Calculated properties

* NaZnAsO4 (I-4): r2SCAN static dielectric constant κ 6.7
* Nb5 Si6 Ti5 (Cm), neutral Nb vacancy (V_Nb) (next to 6 Nb, 5 Si and 4 Ti), 48-atom supercell, referenced to the pure elements: PBEsol defect formation energy 3.27 eV
* Ir1 Mo2 Rh5 (Amm2): r2SCAN (remark: metallic, and in good metals electrons carry most of the heat) Pugh's ductility index (B/G) 2.03, longitudinal sound velocity v_L 6.21 km/s, S-wave velocity V_S 3.39 km/s, average sound velocity 3.78 km/s, θ_D 466 K, lower limit of lattice thermal conductivity 1.2 W/m·K
* Br1 I2 Sc1 (C2/m), 6 GPa: HSE06+D3 (remark: without LO-TO splitting) highest-frequency Γ mode without LO–TO splitting 298 cm-1
* C1 N1 Na1 O1 (R3m), +2.4% (0001) biaxial strain, out-of-plane dimension fixed: PBEsol lowest q = 0 optical phonon frequency ν_opt (minus sign if imaginary) 103.3 cm-1, orientationally averaged electronic relative permittivity ε_r,∞ 2.160, long-wavelength refractive index n_∞ averaged over polarisation directions 1.470, linear birefringence (e-ray index minus o-ray index) 0.259; vs expt.: unstrained C1 N1 Na1 O1 (R3m): refractive index 1.39 (powder, at 589 nm, in the basal plane, grain immersion)
* Bi3NbO7 (P-1), holes: HSE06 with spin–orbit coupling thermoelectric power (TEP) at 900 K with doping of 1e+18 per cubic centimetre 731 μV/K, thermoelectric power (TEP) at 900 K with doping of 1e+19 per cubic centimetre 533 μV/K, thermoelectric power (TEP) at 900 K with doping of 1e+20 per cubic centimetre 335 μV/K, thermoelectric power (TEP) at 900 K with doping of 1e+21 per cubic centimetre 142 μV/K
* Au1 Cl2 Tl1 (R-3m): r2SCAN+rVV10 per-atom electron population of the occupied Tl(6s) states 1.9, centroid of the occupied Tl 6s PDOS (E_VBM = 0) -3.59 eV, per-atom electron population of the occupied Tl(6p) states 0.8, per-atom electron population of the occupied Au(5d) states 9.6, centroid of the occupied Au 5d PDOS (E_VBM = 0) -1.61 eV, per-atom electron population of the occupied Cl(3p) states 5.4
* Ag1 In3 Pd2 Y3 (P-62m): r2SCAN mean imaginary dielectric constant ε₂ due to interband transitions at wavelengths of 800 to 2500 nm 27
* K1 Te1 (Pbam): r2SCAN (remark: doubtful) static dielectric constant κ 11.2
* Na2 Sn3 Te6 (C2/m): r2SCAN+rVV10 reflectivity at 450 nm 33 %, reflectivity at 550 nm 32 %, reflectivity at 633 nm 32 %, reflectivity at 650 nm 32 %
* HfVGe (P4/nmm): r2SCAN electronic density of states N(E_F) with SO coupling 0.40 per eV per atom
* monoclinic Na3FeF6: HSE06 maximum absolute site-projected moment within Fe spheres 4.12 μ_B
* I6 In1 Ti2 (C2): r2SCAN+U+rVV10 shifted to the HSE06 gap refractive index n (λ → ∞) 2.46, ε_∞ 6.05, n at 589 nm 2.35, Δn (long-wavelength limit) 0.055, double refraction for 589 nm light 0.210, direct absorption edge (α = 1 μm⁻¹) 1.02 eV
* W3Rh2Ir3 (Immm): r2SCAN Re ε_r at 633 nm wavelength 0.80, optical dielectric constant (imaginary part, 633 nm) 41
* Sb1 Se1 Te1 (C2/m): PET-MAD-S 1.6 (machine-learned potential) E_f -0.19 eV per atom
* Fr2In2As2O (C2/m): r2SCAN+rVV10 main component V_zz of the EFG tensor at Fr -9.94 ×10²¹ V/m², (V_xx − V_yy)/V_zz at the Fr site 0.20, main component V_zz of the EFG tensor at In -2.47 ×10²¹ V/m², (V_xx − V_yy)/V_zz at the In site 0.97, absolute value of eQV_zz/h at the indium nucleus 46.0 MHz, highest ν_NQR(In) 7.05 MHz